Calculated properties

Task: estimate the DFT (r2SCAN) result for Na2Mn2C12O12·2H2O [#14].
Answer: largest atom-resolved magnetic moment 4.21 Bohr magnetons, J_s 0.00 T and energy gain of the FM state over the most stable alternative spin configuration -4 meV per magnetic atom

Q: What does r²SCAN+rVV10 give for BaSr2SbN [#123]?
A: The bulk modulus K is 48 GPa.

Q: What does hybrid DFT (HSE06) give for Na2CaHgF8 [P2/m]?
A: The calculated energy gap is 0.94 eV.

Task: estimate the DFT (r2SCAN) result for Cu3In3O8 [#14].
Answer: elastic tensor component C44 45.8 GPa, elastic tensor component C55 58.6 GPa, elastic tensor component C66 64.0 GPa, elastic tensor component C15 6.3 GPa, elastic tensor component C25 -12.8 GPa and elastic tensor component C35 -21.9 GPa

Q: What does DFT (r2SCAN) give for MgSn(SO4)3 [R3c]?
A: The r2SCAN band gap without spin-orbit coupling is 3.44 eV.

Task: estimate the hybrid DFT (HSE06) result for cadmium silicon phosphide chalcopyrite.
Answer: minimum optical phonon frequency ω_min at the Γ point (imaginary modes negative) 70.66 1/cm

Task: estimate the DFT (PBEsol) result for MgHfIrGa [#216].
Answer: atomic volume 15.9 A^3/atom

Q: What does DFT (r2SCAN) give for cubic Laves phase PrPt2?
A: The shear modulus is 71.5 GPa, the Young's modulus is 187 GPa, the Poisson's ratio ν is 0.31, the ρ_calc is 14.9 g/cm3, the bulk modulus is 165 GPa and the universal anisotropy index A^U is 0.16.

Task: estimate the DFT (r2SCAN) result for TaMnNi2 [#123].
Answer: average Bader charge of Ta 1.06 e, average Bader charge of Mn 0.15 e and average Bader charge of Ni -0.60 e

Task: estimate the hybrid DFT (HSE06) result for Ag4Y3SbO4S4 [#107].
Answer: calculated minimum vertical band gap 2.616 eV

Task: estimate the HSE06 + SOC result for In0.1875Ga0.8125As0.6875Sb0.3125/AlSb0.3125As0.6875 grown on AlSb0.3125As0.6875(001).
Answer: ΔE_c (AlSb0.3125As0.6875 relative to In0.1875Ga0.8125As0.6875Sb0.3125) 0.456 eV, ΔE_v (In0.1875Ga0.8125As0.6875Sb0.3125 relative to AlSb0.3125As0.6875) 0.491 eV, calculated band gap E_g of In0.1875Ga0.8125As0.6875Sb0.3125 0.651 eV and calculated band gap E_g of AlSb0.3125As0.6875 1.599 eV

Task: estimate the r²SCAN shifted to the HSE06 gap + SOC result for cadmium telluride [#166].
Answer: calculated onset energy in excess of the band gap E_g 0.55 eV, direct absorption onset at α = 10 μm⁻¹ 2.58 eV, direct absorption coefficient at 589 nm 1.5 per μm and η_max of an ideal 0.5 μm thick solar cell (direct transitions only) 16.2 %

Q: What does DFT (r2SCAN) give for MgHfAu2 [P4/mmm]?
A: The DOS at E_F with SOC is 0.48 per eV per atom.

Q: What does DFT (r2SCAN) give for YPd4AuAl2 [#139]?
A: The calculated energy gap is 0.00 eV.

Task: estimate the DFT (r2SCAN) result for CuBSeS [#24].
Answer: powder d_eff 10.7 pm/V, largest second-harmonic generation d coefficient for all-parallel polarisations 14.6 pm/V and Miller's delta 0.027 pm/V

Task: estimate the r²SCAN+rVV10 result for C19H13NO [#2].
Answer: formation energy -0.04 eV atom⁻¹

Task: estimate the DFT (r2SCAN) result for Zn3V2TeO10 [#14].
Answer: elastic tensor component C11 107 GPa, elastic tensor component C12 72.8 GPa, elastic tensor component C13 34.4 GPa, elastic tensor component C22 125 GPa, elastic tensor component C23 56.0 GPa and elastic tensor component C33 95.3 GPa

Q: What does DFT (r2SCAN) give for Sr2MnO3 [#62]?
A: The ρ_calc is 5.07 g/cm3, the decomposition energy (negative if stable) is 83 meV atom⁻¹ and the cohesive energy is 5.14 eV atom⁻¹.

Task: estimate the r²SCAN+rVV10 result for the (10-10) surface of C14 TiCr2 [P63/mmc] (12.5 Å film).
Answer: average DOS within approximately ±0.2 eV of the Fermi level 0.945 states/eV per atom

Task: estimate the DFT (r2SCAN) result for PdGaAl4 [#141].
Answer: Pd-4d N(E_F) per eV per Pd atom 0.047, Ga-4s N(E_F) per eV per Ga atom 0.024, Ga-4p N(E_F) per eV per Ga atom 0.23 and Al-3p N(E_F) per eV per Al atom 0.20

Task: estimate the DFT (r2SCAN) result for MgAl2TiO6 [#146] (remark: without LO-TO splitting).
Answer: highest optical phonon frequency at Γ 729 1/cm

Task: estimate the r²SCAN+rVV10 result for amorphous Si71C23O6 at 2.424 g/cm³ (remark: a learned potential made the glass).
Answer: Cahill-Pohl lower limit to the thermal conductivity at 300 K 1.2 W m⁻¹ K⁻¹, high-temperature k_min from the Cahill model 1.6 W m⁻¹ K⁻¹, compressional wave velocity 8.12 km/s and shear wave speed 5.00 km/s

Q: What does DFT (r2SCAN) give for La6Rh3P [#11]?
A: The average Bader charge of La is 1.23 e, the average Bader charge of Rh is -1.86 e and the average Bader charge of P is -1.82 e.

Task: estimate the DFT (r2SCAN) result for Ba5Nb4O15 [#164].
Answer: atomic volume 14.4 A^3/atom
As measured, it has a volume of 14.28 Å³/atom (298 K, diffraction).